Calculations on Ta2Ni3Se8 in Pbam with DFT (r2SCAN) yield a formation energy of -0.7 eV per atom.
With MACE-MPA-0 (machine-learned potential), we obtain for molybdenum mononitride in P6₃/mmc, hexagonal (+0.5% uniaxial strain along [0001]) a volume of 10 Å³ per atom. When unstrained MoN (P63mc) is measured, the volume is 10.01 Å³/atom (diffraction).